{"formula": "post-perovskite Fe2O3", "measured": "Fe2O3 (R-3c): electronic permittivity 7 (single crystal, in the basal plane, infrared reflectivity); Fe2O3 (haematite, R-3c): size of the birefringence 0.28 (at 589 nm); Fe2O3 (α, R-3c): refractive index 3.05 (at 500 nm, interference layer reflectometry)", "xc": "r2SCAN+U shifted to the HSE06 gap", "refractive index n (λ → ∞)": 2.58, "optical dielectric constant": 6.65, "real part of the complex refractive index at 589 nm": 2.83, "long-wavelength birefringence": 0.231, "birefringence at 589 nm": 0.295, "lowest photon energy with direct absorption coefficient α_dir ≥ 1 μm⁻¹ [eV]": 2.77}